Computed values

the trigonal Si3N4(10-10)/LaGaO3(100) heterojunction was studied in r²SCAN+rVV10 with HSE06 band edges, where its valence band offset E_v(film) − E_v(substrate) equals 2.33 eV and its conduction band offset E_c(film) − E_c(substrate) equals 2.97 eV.
TmMgInBr6 in P-31c was studied in r²SCAN+rVV10, where its closest Mg–Br contact distance equals 2.68 angstrom, its closest Tm–Br contact distance equals 2.75 angstrom and its closest In–Br contact distance equals 3.23 angstrom.
Within r²SCAN+rVV10, Sn8Sb3 in R-3m is found to have a ρ × λ (worst axis) of 11.0 ×10⁻¹⁶ Ω m².
193Ir Mössbauer spectroscopy of monoclinic IrPt5 in No. 12 was studied in r2SCAN meta-GGA, where its chemical isomer shift of Ir relative to iridium metal equals -0.53 mm/s.
C49 titanium disilicide (+4.5% strain along [001], no Poisson relaxation) was studied in r2SCAN meta-GGA, where its D(E) averaged from about 0.2 eV below to about 0.2 eV above E_F equals 0.268 states/eV per atom, its strain energy equals 27.17 meV/atom and its stress along the uniaxial loading direction (positive for tension) equals 12.98 GPa.
Within r2SCAN meta-GGA, rhombohedral Mg2ZnWO6 in No. 146 is found to have an average Bader charge of Mg of 1.77 e, an average Bader charge of Zn of 1.33 e, an average Bader charge of W of 3.16 e and an average Bader charge of O of -1.34 e.
Within r2SCAN meta-GGA, hexagonal SrRh6SiAs3 in No. 187 is found to have a temperature coefficient of resistivity at 300 K of 0.37 % per K, an electrical resistivity at 77 K of 4.9 μΩ·cm, a 8 nm wire resistivity at 300 K along the best of three axes of 50 μΩ·cm, an electronic mean free path λ at T = 300 K weighted by contribution to the current of 5.6 nm, a τ_Drude (300 K) of 13 fs and a κ_el at 300 K from the Wiedemann–Franz relation of 22 W m⁻¹ K⁻¹.
B-ditantalum pentoxide ((100) plane strained biaxially by -2%) was studied in CHGNet 0.3.0 (machine-learned potential), where its volume equals 12 A^3/atom. In the lab, unstrained Ta2O5 (Pmmm) shows a volume of 12.73 Å³/atom (diffraction).
Within r2SCAN meta-GGA, orthorhombic LuO(OH) (lutetium oxide hydroxide) in No. 38 is found to have a crystal density of 7.78 g/cm³, a decomposition energy (negative if stable) of 171 meV/atom and an atomisation energy per atom of 5.75 eV/atom.
monoclinic Na2In2GeSe6 in No. 9 was studied in HSE06 hybrid DFT, where its theoretical band gap equals 2.4 eV. Experiment gives it a band gap of 2.47 eV (powder, UV-vis-NIR diffuse reflectance).
Within r²SCAN+rVV10, CsKSiSe3 in C2/m is found to have a VB1–VB2 splitting of 0.00 eV.
Within r²SCAN+rVV10, monoclinic Tl3Mn2PaSe6 in No. 12 is found to have a magnetization M of 0.0 Bohr magnetons per atom.